First-principles data

* TiNi (P31m): r²SCAN maximum local magnetic moment 0.37 μ_B, saturation magnetization 0.17 T, abs((N_↑ − N_↓)/(N_↑ + N_↓)) at E_F 28 %, energy advantage of parallel spin alignment over the best alternative arrangement 22 meV per magnetic atom
* Zn2Sr2Sb3 (C2/m, monoclinic), 3d core orbital of antimony, reference: antimony, in space group 166: r²SCAN binding energy relative to the valence band maximum 527.63 eV, core-level binding energy shift -0.57 eV, ΔBE (initial-state contribution) -0.93 eV, core-level shift due to final-state effects 0.36 eV
* SnO (Pca21, orthorhombic), -1.5% uniaxial strain along [100]: SCAN+rVV10 cell volume per atom 19 Å³/atom [experiment: unstrained SnO (P4/nmm): volume = 17.46 Å³/atom (diffraction)]
* O (P41212, tetragonal): PET-OMat-S+D3(BJ) (machine-learned potential) cell volume per atom 20 Å³/atom
* AlNb2TiB8 (P6/mmm, hexagonal): r²SCAN ε_2^inter(3 eV) 18, ε_2^inter(5 eV) 9.3
* HgAgRbBr5 (C2/c, monoclinic): r2SCAN+rVV10 mean atoms-in-molecules (AIM) basin volume for Rb 28.8 Å3, mean atoms-in-molecules (AIM) basin volume for Ag 18.3 Å3, mean atoms-in-molecules (AIM) basin volume for Hg 26.6 Å3, mean atoms-in-molecules (AIM) basin volume for Br 37.5 Å3
* InSr (Fdd2, orthorhombic), hole transport: r2SCAN + SOC (remark: The undoped crystal's own electrons and holes change the coefficient by 10 μV/K or more up to 10²⁰ per cm³ at 300 K, up to 10²¹ at 600 K and up to 10²¹ at 900 K, and the second set's often at heavier doping and lower temperature too. Those values, of which some even have their sign reversed, hang on the overlap, and on giving electrons and holes the same relaxation time. r2SCAN can close a real gap. HSE06 gives these bands no gap) maximum S²σ/τ at 300 K 6.1 ×10¹⁰ W/(m K² s), maximum S²σ/τ at 600 K 8.9 ×10¹⁰ W/(m K² s), maximum S²σ/τ at 900 K 3.6 ×10¹⁰ W/(m K² s)
* Ta3AgO8 (Ibam, orthorhombic): r²SCAN energy above the convex hull 10 meV atom⁻¹, E_coh per atom 6.85 eV/atom, density ρ 9.70 g cm⁻³, formation energy E_f calculated with spin–orbit coupling (SOC) -2.726 eV/atom
* Rb2FeP2O6 (C2/m): r2SCAN+U net magnetic moment μ 0.0 μB/atom
* HfCaF6 (Fm-3m, cubic): r²SCAN K/G 2.51, speed of sound (longitudinal) 5.15 km/s, transverse sound velocity 2.62 km/s, average sound speed v_avg 2.94 km/s, characteristic Debye temperature Θ 327 K, minimum lattice contribution to the thermal conductivity 0.81 W/(m K)
* ML SnO supported on Td-MoTe2: r2SCAN+rVV10 unrelaxed W_sep 0.206 J m-2, equilibrium interlayer distance d_eq 3.735 Å, contact work function 4.649 eV, ΔE_vac on adding the sheet -0.051 eV
* C10H11N3O2 (P-1, triclinic): r2SCAN+rVV10 heat of formation 0.0 eV/atom